Calculations on Cs$_2$AgCrI$_6$ (space group Fm$\bar{3}$m, #225) (u: 4.2, double counting: following, kelvin: 600) with PBEsol+DMFT at 600 K with U = 4.2 eV yield a minimum of the magnetic-ion character at the VBM and at the CBM (DMFT, 0 if gapless or if the gap is set by a wide band) of 16 %.
With r2SCAN+U, we obtain for Ba$_2$CoRhO$_6$ (space group Fm$\bar{3}$m, #225) a volumetric mass density of 6.80 g/cm3, a ΔE vs. competing phases of 24 meV per atom and a density of states at the Fermi level of 0.04 per eV per atom.
Calculations on Ti$_3$O (space group P6$_3$/mcm, #193) with PBEsol yield a net magnetization of 0.00 Bohr magnetons per atom.
Calculations on NiCu$_3$ (space group Pm$\bar{3}$m, #221) (on the lattice of PtCu3) with PBEsol yield a largest atomic spin magnetic moment of 0.000 Bohr magnetons.
With r²SCAN, we obtain for Cu2Mn8Se9 (space group Cm) a calculated smallest direct band-gap energy E$_g$,dir of 0.44 eV.
With r²SCAN, we obtain for Rb2Ba2O3 (space group I213) a heat of formation of -1.95 eV/atom.
Calculations on Rb$_3$Ga$_4$SbBr$_{12}$ (space group I23, #197) with r2SCAN+rVV10 yield a volumetric mass density of 4.03 g/cm3 and an atomization energy per atom of 2.99 eV/atom.
With DD-r2SCANH with spin-orbit coupling, we obtain for Ca$_2$InTa$_3$O$_{10}$ (space group P4/mmm, #123) a difference between the lowest direct and fundamental band gaps (E$_{dir}$ − E$_g$) in DD-r2SCANH of 1.05 eV.
Calculations on YAuTe$_2$ (space group Pnnm, #58) with r2SCAN+rVV10 yield a volumetric mass density of 7.33 g/cm3, a ΔE vs. competing phases of 89 meV per atom and an atomization energy per atom of 4.27 eV/atom.
Calculations on Nb$_2$Pd$_3$S$_8$ (space group Pbam, #55) with r²SCAN yield a volume of 20.8 Å^3/atom.
With r2SCAN+rVV10, we obtain for Li$_2$B$_2$O$_5$ (space group C2, #5) a volumetric mass density of 2.76 g/cm3, a ΔE vs. competing phases of 116 meV per atom and an atomization energy per atom of 5.55 eV/atom.
Experiment gives Gd2O3 (Ia-3) a volume of 15.70 Å³/atom (diffraction). With PBE, we obtain for gadolinium(III) oxide (space group R$\bar{3}$c, #167) a volume of 15.6 Å^3/atom.
Calculations on Na$_2$Be$_2$O$_3$ (space group I2$_1$3, #199) with HSE06 yield a calculated band gap of 4.76 eV.
Calculations on ReSiB (space group Pnma, #62) with a learned potential, which relaxed it where DFT didn't yield a MLIP-relaxed volume of 12.09 Å^3/atom, a ML-potential formation energy at its own relaxed geometry of 0.095 eV/atom and an E$_{hull}$ (ML potential only, no DFT relaxation) of 473 meV per atom.
Calculations on InBP$_2$ (space group P$\bar{4}$m2, #115) with PET-OMAD-S (machine-learned potential) yield a volume of 17.5 Å^3/atom.
Calculations on CuGaTeI (space group P3m1, #156) with r2SCAN+rVV10 yield a volumetric mass density of 5.69 g/cm3, a ΔE vs. competing phases of 72 meV per atom and an atomization energy per atom of 3.08 eV/atom.